First-principles data

CrAl4 (space group Im-3m) | HSE06 (remark: without LO-TO splitting) | highest optical phonon frequency at Γ 424 1/cm
LaCoBN (space group P4/nmm) | PBEsol | theoretical bandgap energy 0.0 eV
monoclinic ZrO2 (space group P21/c), N_O-Ga_Zr associate | HSE06 (remark: Ga_Zr–N_O(+6) may not be converged; the host may rearrange around Ga_Zr(+2)) | pairing energy (Fermi level at the host's own trapped hole's level, positive if bound) 2.13 eV
Na2BrF8 (space group C2/m) | HSE06 | max abs(m) in F atomic spheres 0.48 Bohr magnetons
Ta2W5 (space group R-3m) | PET-OMAD-S (machine-learned potential) | softest optical mode frequency at q = 0 (negative if unstable) 120.4 1/cm
Pt2Cu3 (space group R-3m), -2.4% biaxial strain in the (0001) plane | MEAM (force field) | strain energy Es 17.10 meV atom⁻¹ | mean biaxial stress (tension positive) -9.046 GPa
(010) TiW4B6 surface (space group Cmmm), B termination above W, W, B and B | r²SCAN | out-of-plane displacement of outer boron atoms (positive away from the slab centre) -0.24 angstrom
spinel MnV2O4, using the ZnV2O4 cell parameters | r²SCAN | density of states N(E) averaged over approximately EF ± 0.4 eV 0.563 states/eV per atom | spin polarization near the Fermi level 97.78 % | largest local spin magnetic moment μ_spin 4.091 Bohr magnetons; vs measured: MnV2O4 (Fd-3m): ordered moment 4.2 μB (for Mn, roughly, at 5 K, by neutron diffraction, on a powder)
BaLaScZrO6 (space group Pc) | HSE06 | theoretical Eg^dir 5.07 eV | theoretical band gap with SOC 5.06 eV
Mg2Cd3TeS4 (space group I-4m2) | r2SCAN with spin–orbit coupling | σa/τ (undoped, 900 K) 0.0026 ×10¹⁸ per Ω m s | relaxation-time-normalized electrical conductivity of the undoped crystal parallel to the c axis at 900 K 0.0018 ×10¹⁸ per Ω m s
Sc5Hf (space group Amm2) | r²SCAN | total spin moment (SOC included) 2.64 μB per formula unit
amorphous Si–H (56 at.% Si and 44 at.% H, density 1.948 g/cm³) | r²SCAN (remark: a learned potential made the glass) | εs 10.491
Fr3GaF6 (space group Fm-3m) | r²SCAN | energy separation ΔE to the next valence band 0.00 eV
huntite-type GdAl3(BO3)4, 600 K | r²SCAN | κL,a 5.3 W/mK | κph ∥ b 5.3 W/mK | κph ∥ c 5.1 W/mK
Pd3Se4 (space group R-3m) | r2SCAN+rVV10 | minimum palladium–selenium bond distance d_min 2.45 angstrom
Mg4GeSi (space group R-3m), temperature: 300, bands: hse06, carriers: electrons, doping: 19 | AMSET without the carriers' screening of phonons (r2SCAN's bands fitted to HSE06's, with spin-orbit coupling) | thermoelectric power from AMSET for 10¹⁹ electrons/cm³ at 300 K -206 μV K⁻¹ | AMSET-calculated power factor (PF) at 300 K, maximised over electron concentration 15.6 μW/(cm K²) | AMSET-calculated best-axis power factor (PF) at 300 K, maximized over electron concentration 15.8 μW/(cm K²) | n-type power factor anisotropy at 300 K (AMSET, best-axis peak over worst-axis value at the same doping) 1.0 | peak n-type ZT at 300 K with an assumed lattice thermal conductivity 0.37
Ag2ZrIn (space group P4mm) | r²SCAN | magnitude of the In quadrupole coupling constant 63.3 MHz | highest pure quadrupole resonance frequency of indium 10.5 MHz
Mo3Co (space group Pm-3n), using the Mo3Al cell parameters | HSE06 (remark: doubtful) | softest optical mode frequency at q = 0 (negative if unstable) -231.1 1/cm
Y2MgSe4 (space group I-42d) | r²SCAN | cell volume per atom 28 Å3/atom
Mg2GeO4 (space group Pnma) | r²SCAN | 11 component of the elastic stiffness tensor in Voigt notation 195 GPa | 12 component of the elastic stiffness tensor in Voigt notation 66.1 GPa | 13 component of the elastic stiffness tensor in Voigt notation 65.4 GPa | 22 component of the elastic stiffness tensor in Voigt notation 221 GPa | 23 component of the elastic stiffness tensor in Voigt notation 64.9 GPa | 33 component of the elastic stiffness tensor in Voigt notation 323 GPa
HgAsP (space group R3m) | r2SCAN with spin–orbit coupling (remark: The undoped crystal's own electrons and holes change the coefficient by 10 μV/K or more up to 10¹⁸ per cm³ at 600 K and up to 10¹⁹ at 900 K, and the second set's often at heavier doping and lower temperature too. Those values, of which some even have their sign reversed, hang on the gap, and on giving electrons and holes the same relaxation time. r2SCAN usually makes a gap too narrow. HSE06 gives these bands a gap of 0.70 eV) | ratio of electrical conductivity to relaxation time at 300 K without doping 0.00027 ×10¹⁸ per Ω m s | ratio of electrical conductivity to relaxation time at 600 K without doping 0.11 ×10¹⁸ per Ω m s | ratio of electrical conductivity to relaxation time at 900 K without doping 1.1 ×10¹⁸ per Ω m s
Y2MgAl (space group P4/mmm) | PBEsol | Debye temperature from elastic constants 330.3 K
CuPS3 (space group P42/mnm), under uniaxial strain of +3.6% in the [001] direction, other dimensions fixed | r2SCAN+D4 | softest optical mode frequency at q = 0 (negative if unstable) 42.65 1/cm | average ε∞ 6.632 | long-wavelength refractive index n∞ averaged over polarisation directions 2.575
ScTi (space group Pmmn) | r²SCAN | calculated density 3.69 g/cm^3
Ca2Mg3Pt2Sn (space group Cm) | r²SCAN | interband contribution to ε2 at 3 eV 9.5 | interband contribution to ε2 at 5 eV 3.6
Ta5Pd2 (space group I4/mmm), (001) in-plane biaxial strain of +1.6% | EAM (force field) | strain energy Es 4.408 meV atom⁻¹ | mean biaxial stress (tension positive) 2.559 GPa
Ag4CuAu3As4 (space group I-42m) | HSE06 | softest optical mode frequency at q = 0 (negative if unstable) 26.91 1/cm
Mg2SnSiP4 (space group I-4), (101) surface, ending in half a plane of P over Mg, P and Sn and, on the other side, ending in half a plane of P over Mg | r²SCAN | surface energy averaged over both terminations 0.91 J/m2 | energy of occupied surface states above the valence band maximum 0.28 eV | E_CBM − ESS (lowest unoccupied surface state) 0.36 eV | directionally averaged mean tensile surface stress f 1.2 N/m
Ca2Pt7GaSi3 (space group I-4m2) | r²SCAN | average Bader charge of Ca 1.44 e | average Bader charge of Pt -1.08 e | average Bader charge of Ga 0.90 e | average Bader charge of Si 1.27 e
HfV3O9 (space group Cc) | r2SCAN+U and HSE06 | optical permittivity ε_opt 3.86 | lattice contribution to the static dielectric constant 9.28 | index of refraction 1.97 | n_max − n_min 0.059 | sub-bandgap reflectance 0.106 | αel 25.5 Å³ per formula unit
Ca2FeMoO6 (space group C2/m) | r2SCAN+U | max. atomic-sphere spin moment ms 3.49 Bohr magnetons; vs measured: Ca2FeMoO6 (P21/c): ordered moment 4 μB (for Fe, neutron diffraction)
Mg2NbPd3Sb3 (space group Cc) | r²SCAN | electron mass 10° off the [101] direction 0.89 m_0 | conduction-band effective mass along b 1.4 m_0 | electron mass 10° off the [10−1] direction 1.9 m_0